First-principles data

- monoclinic ZnWO4: r2SCANh ε(0) 17.3 [lab value: static permittivity 15 (microwave permittivity)]
- Cs2ZrF6 (space group P-3m1): r2SCAN meta-GGA ε(0) 7.5
- Ca4AsNTe (space group Cmcm): r2SCAN and r2SCAN+rVV10 ε(0) 23.9
- CoGeTe3 (space group R-3): r2SCAN and r2SCAN+rVV10 ε(0) 18.4
- NaGdTiO4 (space group P4/nmm): r2SCAN and HSE06 ε(0) 31.4
- RbMgAgTe2 (space group I-4m2), +1% uniaxial strain parallel to [001]: r2SCAN meta-GGA ε(0) 10.5
- InAl2N3 (space group Cc), in the unit cell of GaAl2N3: DFT (PBEsol) ε(0) 8.8
- tetragonal spinel LiZnNbO4 (space group P4_322): PBE0 ε(0) 16.2 [lab value: static permittivity 15.6 (powder, microwave dielectric measurement)]
- HfZrGe2O8 (space group I-4m2), -1.5% biaxial strain in the (100) plane: DFT (PBEsol) ε(0) 13.7
- Ba3ZrF10 (space group Cmcm): r2SCAN meta-GGA ε(0) 10.8
- CdMgSSe (space group R3m), ε_biax = +0.75% in the (0001) plane: r2SCAN meta-GGA ε(0) 8.0
- Mg2MnO4 (space group Cmmm): r2SCAN+U and HSE06 ε(0) 9.9
- Na2CdSnS4 (space group I-4): r2SCAN and r2SCAN+rVV10 ε(0) 7.6
- Cs2SnCl2I2 (space group I4/mmm): DFT (PBEsol) (remark: doubtful: two programs disagree under PBEsol) ε(0) 24.8
- NaIO2F2 (space group Cmcm): r2SCAN meta-GGA ε(0) 7.4
- ordered In0.25Ga0.75P (space group Pm): DFT (PBEsol) (remark: doubtful) ε(0) 12.8
- orthorhombic BeSiN2 (space group Pna2_1): DFT (PBEsol) ε(0) 8.7
- CaIr2O6 (space group P-31m): PBEsol+U ε(0) 21.6
- MgCdSn2P4 (space group I-4): r2SCAN and r2SCAN+rVV10 ε(0) 11.7
- 3R-LaCuO2: r2SCAN meta-GGA ε(0) 12.3
- Cu2In2Te3S (space group C2): r2SCAN and r2SCAN+rVV10 ε(0) 14.0
- θ-Al2O3 (space group C2/m), -0.5% uniaxial strain along [010]: DFT (PBEsol) ε(0) 8.8 [lab value: unstrained Al2O3 (R-3c): static permittivity 9.4 (96% alumina ceramic)]
- CuBiW2O8 (space group P1): r2SCAN meta-GGA ε(0) 43.5
- UCdO4 (space group Cmmm): r2SCAN meta-GGA ε(0) 14.1